Computed values

indium sulfide in R3̄m by HSE06+D3(BJ) -> calculated lowest direct bandgap 1.871 eV [observed: In2S3 (β, tetragonal, spinel type, I41/amd): smallest direct gap 2.03 eV]
BiNa₃O₉Ta₂ in P3̄m1 by HSE12 -> calculated lowest direct bandgap 4.407 eV
scheelite strontium tungstate in I4₁/a, -0.8% [110] uniaxial strain by AM05 -> calculated lowest direct bandgap 4.412 eV
Fr₂Se in Fm3̄m, (110) surface, 14.9 Å thick film by HSEsol -> calculated lowest direct bandgap 1.905 eV
AgAuK₂Rb₂Sb₂ in Pm by revM11 -> calculated lowest direct bandgap 5.702 eV
ordered WS₀.₇₅Se₁.₂₅ in P3m1 by PBEsol+SOC -> calculated lowest direct bandgap 0.468 eV
ordered Mg₀.₅Cd₀.₅SiP₂ in I4̄, biaxial ε∥ = -2.4%, (001) plane by HLE17 -> calculated lowest direct bandgap 2.665 eV
aluminum sulfide in I4₁md, using the Al₂Se₃ cell parameters by DFT-PBEsol -> calculated lowest direct bandgap 3.022 eV [observed: unstrained Al2S3 (α, P61): band gap 4.1 eV (300 K)]
Au₂Ba₅O₈ in I4/mmm by DFT-HSE06 -> calculated lowest direct bandgap 2.867 eV
tellurium dioxide in C2/c by DD-RSH-CAM -> calculated lowest direct bandgap 5.546 eV [observed: TeO2 (alpha-TeO2 (paratellurite), P41212): smallest direct gap 3.79 eV (powder, diffuse reflectance spectroscopy)]
silicon carbide in P3m1, biaxial ε∥ = -1.5%, (112̄0) plane by DFT-PBEsol -> calculated lowest direct bandgap 2.708 eV [observed: unstrained SiC (3C, F-43m): smallest direct gap 5.8 eV (X5v-X1c critical point transition, assigned with band calculation, reflectivity)]
Mg2TiSe4 in Fd-3m, at 1.5 GPa by mBEEF -> calculated lowest direct bandgap 1.689 eV
TeAsI in P21/m, -1.2% biaxial strain in the (100) plane by DFT (LDA) -> calculated lowest direct bandgap 0.919 eV
ordered Sc₀.₂₅In₀.₅Al₀.₂₅N in R3m, biaxial ε∥ = +2%, (0001) plane by DFT-HSE06 -> calculated lowest direct bandgap 2.731 eV
Ge₅Si₂ in R3m, external pressure of 3 GPa by DFT-PBEsol -> calculated lowest direct bandgap 0.476 eV
yttrium(III) selenide in C2/c by DFT-HSE06 -> calculated lowest direct bandgap 2.248 eV
BLiSe₂ in I4̄2d, -0.5% [001] uniaxial strain by DD-r2SCANH -> calculated lowest direct bandgap 3.275 eV, median of the optical transition energies 7.331 eV
Be₂Se₄TeZn₃ in R3m by HLE17 -> calculated lowest direct bandgap 2.305 eV
Al₃Ba₃Ge₂O₁₄Sb in P321, using the Ba₃Ga₃Ge₂SbO₁₄ cell parameters by optB86b-vdW -> calculated lowest direct bandgap 3.599 eV
CLu₂N₂O₂ in P6₃/mmc by DFT-HSE06 -> calculated lowest direct bandgap 5.183 eV
zinc silicon nitride in P3m1, external pressure of 9 GPa by DFT (LDA) -> calculated lowest direct bandgap 1.107 eV
Al₃As₄GaIn₂P₂ in Cm, external pressure of 3 GPa by GW (G0W0@r2SCAN) -> calculated lowest direct bandgap 1.537 eV
ordered Sr₀.₅Ca₀.₅Y₂O₄ in Amm2, biaxial ε∥ = +2.4%, (001) plane by DFT-r2SCAN -> calculated lowest direct bandgap 3.833 eV
Ba₂F₆Mg in I4/mmm by DFT-HSE06 -> calculated lowest direct bandgap 9.114 eV
AgI₄Rb₃ in Cmmm, using the Rb₃InI₄ cell parameters by SOGGA11-X -> calculated lowest direct bandgap 5.184 eV
cinnabar-type mercury telluride by HSE03 -> calculated lowest direct bandgap 1.306 eV, median of the optical transition energies 3.281 eV [observed: HgTe (F-43m): band gap 0.0 eV (300 K)]
C₄Ge₃Ti in P3m1, using the TiSi₃C₄ cell parameters by HISS -> calculated lowest direct bandgap 2.697 eV
hanawaltite (Cl₂Hg₇O₃), biaxial ε∥ = +2%, (001) plane by DSH+SOC -> calculated lowest direct bandgap 2.136 eV
Al2ZnSnN4 in Pm, on the lattice of Sc2ZnSnN4 by HSEsol -> calculated lowest direct bandgap 1.643 eV
zirconium disulfide in P6₃mc, biaxial ε∥ = +1%, (0001) plane by HSE06+D3 -> calculated lowest direct bandgap 2.527 eV, directionally averaged hole effective mass (harmonic mean) 0.858 mₑ, energy difference ΔE with respect to the unstrained lattice 2.138 meV atom⁻¹, average of the two in-plane principal stresses (tension taken as positive) 1.531 GPa
CsRhS2 in R-3m by DSH -> calculated lowest direct bandgap 2.538 eV
anatase titanium dioxide in I4₁/amd, +0.8% [001] uniaxial strain by DFT-HSE06 -> calculated lowest direct bandgap 4.037 eV, energy difference ΔE with respect to the unstrained lattice 0.214 meV atom⁻¹, stress along the uniaxial loading direction (positive for tension) 1.039 GPa [observed: unstrained TiO2 (anatase, I41/amd): smallest direct gap 3.5 eV]